DFT results

Task: estimate the HSE06 result for MoFe2Ba3O9 (P-3m1).
Answer: calculated smallest valence-to-conduction band separation at the same k-point 3.38 eV

Q: What does r2SCAN+rVV10 give for Bi2La4TeSe (P2/m) (remark: metallic, and in good metals electrons carry most of the heat)?
A: The ratio of bulk to shear moduli (K/G) is 1.84, the compressional wave velocity is 3.74 km/s, the shear sound velocity is 2.10 km/s, the average elastic wave velocity v_m is 2.34 km/s, the T_D is 216 K and the minimum lattice thermal conductivity κ_min is 0.42 W m⁻¹ K⁻¹.

Q: What does r2SCAN+SOC give for holes in SrO3 (Aea2)?
A: The S (300 K, doping 1e+18 cm⁻³) is 593 μV/K, the S (300 K, doping 1e+19 cm⁻³) is 395 μV/K, the S (300 K, doping 1e+20 cm⁻³) is 206 μV/K and the S (300 K, doping 1e+21 cm⁻³) is 66 μV/K.

Task: estimate the r2SCAN with HSE06 band edges result for Yb3Si5 on a Cd2SeTe(001) substrate (remark: this method failed a lab check: a barrier's change between two contacts on one III–V crystal; this method failed a lab check: a barrier's change between two nitrides or other such compounds on Si or Ge).
Answer: Schottky barrier height for electrons -0.53 eV and Schottky barrier height for holes 1.63 eV

Task: estimate the r2SCAN+SOC result for Al3ScC3 (P63/mmc) (remark: The undoped crystal's own electrons and holes change the coefficient by 10 μV/K or more up to 10¹⁹ per cm³ at 600 K and up to 10²⁰ at 900 K, and the second set's often at heavier doping and lower temperature too. Those values, of which some even have their sign reversed, hang on the gap, and on giving electrons and holes the same relaxation time. r2SCAN usually makes a gap too narrow. HSE06 gives these bands a gap of 0.74 eV).
Answer: thermopower of the undoped material at room temperature assuming DOS-proportional scattering 278 μV/K, thermopower of the undoped material at 600 K assuming DOS-proportional scattering 146 μV/K and thermopower of the undoped material at 900 K assuming DOS-proportional scattering 94 μV/K

Q: What does LDA (VWN) give for CrV7 (P-4m2)?
A: The calculated E_gap is 0.00 eV.

Q: What does r2SCAN give for AlTi4C2Sb (P-6m2)?
A: The ρλ product along the least favorable axis is 63.9 ×10⁻¹⁶ Ω m².

Task: estimate the r2SCAN result for WV3S6 (P6322).
Answer: energy above hull (E_hull) 234 meV atom⁻¹, E_coh 4.92 eV per atom, density 5.43 g/cm3 and DFT+SOC formation energy -0.946 eV per atom

Task: estimate the r2SCAN+rVV10 result for the Li(110)/LiPd(10-11) interface.
Answer: work of separation per unit area 1.60 J/m2, shortest interfacial contact distance 2.53 Å and contact potential difference -0.364 eV

Task: estimate the r2SCAN+rVV10 result for RbSnSe2S (P-1).
Answer: EFG tensor eigenvalue V_zz for Rb 2.06 ×10²¹ V/m², asymmetry parameter of the electric field gradient at Rb 0.12, Rb quadrupolar coupling constant C_Q (absolute value) 6.66 MHz, highest-frequency Rb NQR line 3.34 MHz, EFG tensor eigenvalue V_zz for Sn -6.09 ×10²¹ V/m² and asymmetry parameter of the electric field gradient at Sn 0.73

Q: What does r2SCAN give for AlBe2LiO4 (R-3m)?
A: The calculated E_gap is 8.03 eV.

Task: estimate the bond-order (force field) result for ZnTe (F-43m) (-0.5% biaxial strain in the (001) plane).
Answer: volume per atom 27.3 Å^3/atom
Measurements on unstrained ZnTe (F-43m) find a volume of 28.08 Å³/atom (diffraction).

Task: estimate the LDA result for Mg4Sc5Ni (P4/mmm) (remark: without LO-TO splitting).
Answer: top zone-centre optical mode 274 cm-1

Task: estimate the r2SCAN+SOC result for electron carriers in SnCdSbP (I212121) (remark: The undoped crystal's own electrons and holes change the coefficient by 10 μV/K or more up to 10¹⁸ per cm³ at 600 K and up to 10¹⁹ at 900 K, and the second set's often at heavier doping and lower temperature too. Those values hang on the gap, and on giving electrons and holes the same relaxation time. r2SCAN usually makes a gap too narrow. HSE06 gives these bands a gap of 0.28 eV).
Answer: S (300 K, doping 1e+18 cm⁻³) -85 μV/K and S (300 K, doping 1e+19 cm⁻³) -47 μV/K

Task: estimate the PBEsol result for a (101)-oriented RuNb8 surface (I4/mmm) (12.3 Å film).
Answer: work function 3.73 eV

Task: estimate the r2SCAN+rVV10 result for Y6P2Te3S (C2/m).
Answer: mean atoms-in-molecules (AIM) basin volume for Y 16.1 Å3, mean atoms-in-molecules (AIM) basin volume for P 31.2 Å3, mean atoms-in-molecules (AIM) basin volume for Te 39.0 Å3 and mean atoms-in-molecules (AIM) basin volume for S 28.5 Å3